With HSE06 hybrid DFT, we obtain for NaGe2N3 in Cmc21 a calculated Eg (direct) of 4.13 eV.

Calculations on LuBiO3 in P3m1 with HSE06 hybrid DFT yield a calculated Eg (direct) of 3.20 eV.

With HSE06 hybrid DFT, we obtain for monoclinic mercuric tungstate (HgWO4) in C2/c, #15 a calculated Eg (direct) of 4.08 eV.

With HSEsol, we obtain for orthorhombic LaInSe2 in Amm2, #38 a calculated Eg (direct) of 0.68 eV and a ρ of 6.69 g/cc.

Calculations on orthorhombic lead tetroxide (Pb3O4) in Pbam, #55 with HSE06 hybrid DFT yield a calculated Eg (direct) of 2.41 eV.

With HSE06 hybrid DFT, we obtain for monoclinic niobium dioxide fluoride (NbO2F) in Cc, #9 a calculated Eg (direct) of 3.93 eV. Experiment gives NbO2F (alloy, Pm-3m) a band gap of 3.1 eV (diffuse reflectance).

Calculations on CsLa5Te8 in C2/m with HSE06 hybrid DFT yield a calculated Eg (direct) of 1.90 eV.

With r2SCAN+rVV10, we obtain for CsInTe2 in C2/c a calculated Eg (direct) of 2.04 eV.

Calculations on cubic RhAsSe in P2_13, #198 with HSE06 hybrid DFT yield a calculated Eg (direct) of 1.96 eV.

Calculations on triclinic CoCr5O9 in P-1, #2 with r2SCAN+U yield a calculated Eg (direct) of 2.33 eV.

With r2SCAN+rVV10, we obtain for orthorhombic RbMn2ScS4 in Cmme, #67 a calculated Eg (direct) of 1.61 eV.

Calculations on monoclinic NaVMoO6 in P2_1/m, #11 with HSE06 hybrid DFT yield a calculated Eg (direct) of 4.25 eV.

Calculations on CsRb2I6Br in C2/m with HSE06 hybrid DFT yield a calculated Eg (direct) of 2.58 eV.

With HSE06 hybrid DFT, we obtain for K2NiF4-type calcium orthosilicate in I4/mmm, #139 a calculated Eg (direct) of 6.94 eV.

With HSE06 hybrid DFT, we obtain for LiAuS in Cmme a calculated Eg (direct) of 2.74 eV.

Calculations on monoclinic K2Li3InO4 in P2_1/c, #14 with HSE06 hybrid DFT yield a calculated Eg (direct) of 4.16 eV.

With HSE06 hybrid DFT, we obtain for monoclinic mercury(I) tungstate (Hg2WO4) in C2/c, #15 a calculated Eg (direct) of 2.78 eV.

With HSE06 hybrid DFT, we obtain for triclinic VTcO6 in P1, #1 a calculated Eg (direct) of 1.98 eV.

With HSE06 hybrid DFT, we obtain for tetragonal MnGeTe2 in I4_1/amd, #141 a calculated Eg (direct) of 0.79 eV.

With HSE06 hybrid DFT, we obtain for spinel Y2ZnS4 a calculated Eg (direct) of 1.64 eV.

Calculations on tetragonal Cd2AsCl in P-4m2, #115 with HSE06 hybrid DFT yield a calculated Eg (direct) of 1.49 eV.

With HSE06 hybrid DFT, we obtain for orthorhombic LuAcS3 in Cmcm, #63 a calculated Eg (direct) of 2.24 eV.

With r2SCAN+rVV10, we obtain for orthorhombic rhenium(IV) chloride (ReCl4) in Cmmm, #65 a calculated Eg (direct) of 1.14 eV.

With HSE06 hybrid DFT, we obtain for tetragonal CsAl(CN2)2 in I-42d, #122 a calculated Eg (direct) of 5.05 eV.

Calculations on Cu4TiS4 in I-42m (no spin) with r2SCAN meta-GGA yield a calculated Eg (direct) of 1.89 eV.

Calculations on rhombohedral Na3(SeO3)F in R3m, #160 with HSE06 hybrid DFT yield a calculated Eg (direct) of 6.14 eV.

Calculations on orthorhombic Li2ThO3 in Immm, #71 with r2SCAN meta-GGA yield a calculated Eg (direct) of 4.93 eV.

With HSE06 hybrid DFT, we obtain for monoclinic La4(BH4)2(BO3)3(OH) in C2, #5 a calculated Eg (direct) of 5.97 eV, a ρ of 4.08 g/cc and an energy relative to the most stable decomposition products of 68 meV atom⁻¹.

With HSE06 hybrid DFT, we obtain for tetragonal KMgP in P4/nmm, #129 a calculated Eg (direct) of 2.54 eV, a ρ of 2.09 g/cc and an energy relative to the most stable decomposition products of -164 meV atom⁻¹.

With HSE06 hybrid DFT, we obtain for tetragonal KLaTe4 in P4/nbm, #125 a calculated Eg (direct) of 1.82 eV.

With HSE06 hybrid DFT, we obtain for monoclinic tellurium(IV) oxide (TeO2) in P2_1/c, #14 a calculated Eg (direct) of 3.34 eV and a calculated SOC-corrected band gap of 3.28 eV. In experiments on TeO2 (alpha-TeO2 (paratellurite), P41212), the smallest direct gap is 3.79 eV (powder, diffuse reflectance spectroscopy). In experiments on TeO2 (α, P41212), the optical gap is 3.75 eV.

Calculations on NaMgF3 in R3c with HSE06 hybrid DFT yield a calculated Eg (direct) of 9.16 eV.